DFT results

compound	symmetry	case	experiment	functional	atomic volume [Å³/atom]
inverse trirutile Cr₂TeO₆	-	-	volume = 10.35 Å³/atom (diffraction)	DFT (r2SCAN)	10
cubic Al	Fm3̄m, #225	external pressure of 5 GPa	Al (Fm-3m) at ambient pressure: volume = 16.60 Å³/atom (diffraction)	DFT (PBEsol)	15
ZrRh3Ga2	P-3m1	-	-	DFT (r2SCAN)	15
monoclinic K₃Si₃B₂O₁₀Cl	C2, #5	-	-	DFT (r2SCAN)	14
rhombohedral Pt₃Al	R3̄c, #167	-	-	DFT (r2SCAN)	15
rhombohedral PbCO₃	R3m, #160	-	PbCO3 (Pnma): volume = 13.50 Å³/atom (diffraction)	r2SCAN+rVV10	13
orthorhombic Sc₃AuBe₃Si₂	Cmcm, #63	-	-	DFT (r2SCAN)	15
calcite CaCO₃	-	external pressure of 20 GPa	CaCO3 (R-3c) at ambient pressure: volume = 12.25 Å³/atom (297 K, diffraction)	DFT (PBEsol)	10
kesterite Ag₂ZnGeSe₄	-	-	-	r2SCAN+rVV10	24
tetragonal BaAl₂S₄	I422, #97	-	-	r2SCAN+rVV10	25
cubic Cs₄Au₃I₁₃	Im3̄, #204	-	-	r2SCAN+rVV10	43
trigonal HfTaMoC₃	P3̄m1, #164	-2.25% [112̄0] uniaxial strain	-	DFT (PBEsol)	11
tetragonal ordered Cs₀.₅Na₀.₅I	P4/mmm, #123	-	-	PET-OMAD-S (machine-learned potential)	47
δ-ZrH2	Fm-3m	-	ZrH2 (I4/mmm): volume = 9.25 Å³/atom (diffraction)	DFT (PBE)	9
tetragonal XeF₂	I4/mmm, #139	-	-	r2SCAN+D4	21
trigonal LiAgBi₂Se₄	P3̄m1, #164	-	-	r2SCAN+rVV10	24
tetragonal LaPt₂Ge₂	-	ISPIN = 1	-	DFT (r2SCAN)	19
monoclinic CuMnO(PO₄)	C2/c, #15	-	-	DFT (r2SCAN)	11
monoclinic GeClF	P2₁/c, #14	-	-	r2SCAN+D4	22
HgRh2S4	Fd-3m	-	-	DFT (r2SCAN)	19
hexagonal ordered Na₀.₅Li₀.₅BeAs	P6₃/mmc, #194	-	-	DFT (r2SCAN)	17
hcp Hf	P6₃/mmc, #194	-	volume = 22.35 Å³/atom (diffraction)	PET-OMat-S (machine-learned potential)	22
orthorhombic Rb₂BaBeI₆	Cmc2₁, #36	-	-	DFT (r2SCAN)	47
cubic BN	F4̄3m, #216	-1% isotropic strain within the (110) plane	unstrained BN (F-43m): volume = 5.91 Å³/atom (diffraction)	GFN1-xTB (tight binding)	6
KPdCrF6	R-3m	-	-	r2SCAN+U	15
B3 AlP	-	-4.5% isotropic strain within the (001) plane	-	SCAN	19
B2 BePd	-	-	volume = 11.13 Å³/atom (diffraction)	DFT (r2SCAN)	11
cubic KSbCl₆	Fm3̄m, #225	-	-	r2SCAN+rVV10	41
Lu2Cr3O12	P1	-	-	r2SCAN+U	17
InAl2NAs2	I-4m2	-1% biaxial strain in the (001) plane	-	PET-OMat-S (machine-learned potential)	20
AgZnAuI4	I-4	-	-	DFT (r2SCAN)	35
CsRbCoO3	Ama2	-	-	r2SCAN+U	21